First-principles data

With DFT (r2SCAN), we obtain for Mg2RhGe2 (space group C2/m) an interband contribution to ε_2 at 0.5 eV of 58, an interband contribution to ε_2 at 0.75 eV of 34, an interband contribution to ε_2 at 1 eV of 26, an interband contribution to ε_2 at 1.25 eV of 21, an interband contribution to ε_2 at 1.5 eV of 17 and an interband contribution to ε_2 at 2 eV of 14. Calculations on Co₂VGa (space group Fm-3m, no. 225) with vdW-DF-cx yield a mean atomic volume of 11.6 Å3/atom. As measured, Co2VGa (Fm-3m) has a volume of 12.08 Å³/atom (diffraction). Calculations on negative charge carriers (e⁻) in ZnSnF₄ (space group P-1, no. 2) with r²SCAN+SOC yield a peak thermoelectric power factor per relaxation time at 600 K for a thermopower magnitude of 100 μV/K or more of 10 ×10¹⁰ W/(m K² s) and a peak thermoelectric power factor per relaxation time at 900 K for a thermopower magnitude of 100 μV/K or more of 24 ×10¹⁰ W/(m K² s). Calculations on lithium scandium pyrophosphate (space group P2₁, no. 4) with DFT (r2SCAN) yield an index of refraction (polarization at polar angle 11° from z, azimuth 0° from x) of 1.614, a refractive index for light polarized along the b axis of 1.635 and an index of refraction (polarization at polar angle 79° from z, azimuth 180° from x) of 1.651. With hybrid DFT (HSE06), we obtain for a native As interstitial in InAl₂As₃ (space group Cc, no. 9) (remark: further charges may be stable) a (2+/3+) triple donor level above the valence band of 0.22 eV, a (2+/3+) triple donor level below the conduction band of 1.82 eV, a (+/2+) double donor level above the valence band of 0.26 eV, a (+/2+) double donor level below the conduction band of 1.78 eV, a (0/+) donor level above the valence band of 0.58 eV and a (0/+) donor level below the conduction band of 1.45 eV. Calculations on Sr₃ZnAl₃ (space group C2/m, no. 12) with DFT (r2SCAN) yield an optical reflectivity R at 450 nm of 50 %, an optical reflectivity R at 550 nm of 53 %, an optical reflectivity R at 633 nm of 53 % and an optical reflectivity R at 650 nm of 52 %. With DFT (r2SCAN), we obtain for K₄CdPu₃O₁₂ (space group Im-3m, no. 229) a net spin moment of 0.30 μB/atom. With DFT (r2SCAN), we obtain for Ti₄TaAl₅ (space group P4/mmm, no. 123) a R at 589 nm of 51.07 %, a real refractive index (589 nm) of 2.877, an extinction coefficient κ (λ = 589 nm) of 2.913, a real refractive index (193 nm) of 2.133 and an extinction coefficient κ (λ = 193 nm) of 2.723. With r²SCAN, against HSE06's band edges, we obtain for interstitial H in GeSiS₄ (space group I-4, no. 82) a defect donor level below the conduction band edge of 1.20 eV, a deepest defect level measured from the nearest band edge of 1.20 eV, an acceptor CTL w.r.t. VBM of 2.39 eV and a formation energy of H_i⁺ at the VBM of -0.50 eV. Calculations on a Te-on-S antisite defect in tetradymite (Bi₂Te₂S) (space group R-3m, no. 166) (growth conditions most conducive to defect formation) with r²SCAN+rVV10 with HSE06 band edges yield an energy of defect formation with the Fermi level at the gap centre of 0.30 eV. Calculations on Ni₂CoTeO₆ (space group R3, no. 146) (600 K) with r²SCAN+U yield a lattice thermal conductivity of 5.1 W/m·K, a κ_L (isotopically pure) of 5.1 W/m·K, a κ_lat (grain size 100 nm) of 3.6 W/m·K, a lattice heat diffusivity of 1.4 mm²/s, an isochoric volumetric heat capacity of 3.63 MJ/(m³ K) and a heat-capacity-weighted anharmonic linewidth-to-frequency ratio in percent of 3.2. Calculations on CoAu₂CuSn₄ (space group P3m1, no. 156) with AM05 (remark: doubtful: it includes the strain energy of another functional's geometry) yield a ΔH_f of -0.15 eV/atom. With r²SCAN+SOC, we obtain for mobile holes (h⁺) in cubic barium stannate (space group Pm-3m, no. 221) a 300 K Seebeck coefficient when doped to 1e+18 carriers per cubic centimeter of 734 μV K⁻¹, a 300 K Seebeck coefficient when doped to 1e+19 carriers per cubic centimeter of 536 μV K⁻¹, a 300 K Seebeck coefficient when doped to 1e+20 carriers per cubic centimeter of 339 μV K⁻¹ and a 300 K Seebeck coefficient when doped to 1e+21 carriers per cubic centimeter of 152 μV K⁻¹. Calculations on potassium erbium double sulfate (space group P2₁/c, no. 14) with DFT (r2SCAN) yield an average on-site force constant of K of 37 N/m, an average on-site force constant of Er of 227 N/m, an average on-site force constant of S of 1260 N/m and an average on-site force constant of O of 372 N/m. Calculations on CdI2-type silicon disulfide (space group P-3m1, no. 164) (300 K) with r²SCAN+rVV10 yield a lattice thermal conductivity of 25 W/m·K, a κ_L (isotopically pure) of 25 W/m·K, a κ_lat (grain size 100 nm) of 16 W/m·K, a lattice heat diffusivity of 13 mm²/s, an isochoric volumetric heat capacity of 1.88 MJ/(m³ K) and a heat-capacity-weighted anharmonic linewidth-to-frequency ratio in percent of 1.0. With r²SCAN+rVV10, we obtain for Ba₂CaSnTe₄ (space group P2/m, no. 10) a hole eff. mass (4° from ab-plane normal) of 0.65 m_0, a b-axis hole effective mass of 0.98 m_0 and a hole effective mass at 4° from the a axis of 1.7 m_0. With PBEsol+DMFT at 600 K with a fixed double counting, paramagnetic, we obtain for Ni2Pd3 (space group P4132) (double counting: fixed, bands: pbesol, kelvin: 600) an energy gap from paramagnetic DMFT of 0.0 eV, a DFT+DMFT mass enhancement factor of 2.13, a γ_DMFT per f.u. of 94.2 mJ/(mol K²), a largest screened local moment along one axis from paramagnetic DMFT of 0.59 μB and a largest equal-time local moment along one axis in DMFT of 1.06 μB. Calculations on Ga5AlN2P4 (space group P3m1) (-0.8% biaxial strain in the (11-20) plane) with DFT (PBEsol) yield a frequency of the lowest Γ-point optical mode (negative values denote imaginary frequencies) of 48.75 1/cm. With r²SCAN with HSE06 band edges, we obtain for K at the Ba position in BaSr₃F₈ (space group Pm-3m, no. 221) (growth conditions most conducive to defect formation) (remark: further charges may be stable) an E_f(q = 0, E_F = E_VBM) of 0.31 eV and an E_f(q = -1, E_F = E_VBM) of 2.73 eV. Calculations on Sc2FeGe2 (space group Pbam) with DFT (r2SCAN) yield a principal component of the electric field gradient at the germanium site of 8.58 ×10²¹ V/m², an EFG asymmetry (Ge) of 0.86, a magnitude of C_Q(Ge) of 40.6 MHz and a position of the highest-frequency peak in the germanium NQR spectrum of 6.35 MHz. With r²SCAN with HSE06 band edges, we obtain for interstitial H in Sc(TeO₃)F (space group Pnna, no. 52) a (0/+) donor level above the valence band of 3.19 eV, a (0/+) donor level below the conduction band of 1.41 eV, a (-/0) acceptor level above the valence band of 3.23 eV and a (-/0) acceptor level below the conduction band of 1.37 eV. With r²SCAN+rVV10, we obtain for Rb5Bi2Sb2 (space group C2/m) a theoretical density of 4.51 g cm⁻³, an E_compound − E_competing phases of 4 meV per atom, a cohesion energy of 2.17 eV/atom and a DOS at the Fermi level of 0.26 per eV per atom. With DFT (r2SCAN), we obtain for Ti₈W₂Os (space group C2/m, no. 12) a ΔH_f of -0.14 eV/atom. With r²SCAN+rVV10, we obtain for La₆AuAs₅ (space group C2/m, no. 12) an absorption cross section per unit volume of a small sphere in water from 400 to 700 nm of 14 μm²/μm³ and an absorption cross section per unit volume of a small sphere in water from 700 to 1350 nm of 5.8 μm²/μm³.